Calculated properties

We ran PET-MAD-S 1.6 (machine-learned potential) on trigonal Cd2MgS3 in No. 164 (+3% biaxial strain in the (0001) plane) and found that its volume is 20.1 Å³/atom.
We ran HSE06+SOC on the junction between CdSe0.9375S0.0625 and GaSb0.9375P0.0625, coherently strained to (110)-oriented InAs (remark: this method failed a lab check: barrier for electrons) and found that its electron barrier from the first layer into the second is 0.608 eV.
We ran r2SCAN shifted to the HSE06 gap on CaPuIrO6 in P-31c and found that its refractive index at 589 nm (across c) is 0.10 and its refractive index at 589 nm (along c) is 2.06.
When monoclinic C6H12N2O8S3Zn in No. 4 is calculated with r2SCAN+rVV10 shifted to the HSE06 gap, the refractive index at long wavelengths is 1.80, the electronic permittivity is 3.25, the refractive index at 589 nm is 1.84, the birefringence at long wavelengths is 0.230, the birefringence at 589 nm is 0.267 and the Abbe number is 24.
When the (11-2) monoclinic Cu2MgS3SeSi surface in No. 8 (terminated by Se over Si, from the bulk band edges) is calculated with DFT (r2SCAN), the surface electron affinity is 3.61 eV.
We ran r2SCAN+rVV10 on triclinic Cl2NbSSe in No. 2 and found that its bulk modulus is 30 GPa.
When BaMo6Se8 in R-3 is calculated with DFT (r2SCAN), the volume is 22.5 Å³/atom.
When tetragonal Co2CuIn in No. 123 is calculated with DFT (PBEsol) (remark: doubtful: it relaxed to a cell whose proportions differ from the given one's by over 8%), the volume is 12.8 Å³/atom.
When orthorhombic AgAlSc2 in No. 63 is calculated with DFT (r2SCAN), the volume is 19.8 Å³/atom.
When monoclinic TaTi4V2W2 in No. 12 is calculated with DFT (r2SCAN), the density of states within about 0.2 eV of the Fermi level is 1.218 states/eV per atom.
When tetragonal AlCo2SbTa2 in No. 122 is calculated with r2SCAN+SOC (remark: The undoped crystal's own electrons and holes change the coefficient by 10 μV/K or more up to 10¹⁹ per cm³ at 900 K, and the second set's often at heavier doping and lower temperature too. Those values hang on the gap, and on giving electrons and holes the same relaxation time. HSE06 gives these bands a gap of 1.31 eV), the undoped conductivity over relaxation time (a, 600 K) is 0.00035 ×10¹⁸ per Ω m s, the undoped conductivity over relaxation time (a, 900 K) is 0.022 ×10¹⁸ per Ω m s, the undoped conductivity over relaxation time (c, 600 K) is 0.00026 ×10¹⁸ per Ω m s and the undoped conductivity over relaxation time (c, 900 K) is 0.016 ×10¹⁸ per Ω m s.
We ran DFT (r2SCAN) on cubic FeNiTi2 in No. 225 and found that its formation energy is -0.27 eV/atom. Experimentally, FeNiTi2 (alloy, Pm-3m) has a formation enthalpy of -136.8 kJ/mol (300 K, solution calorimetry in liquid Al).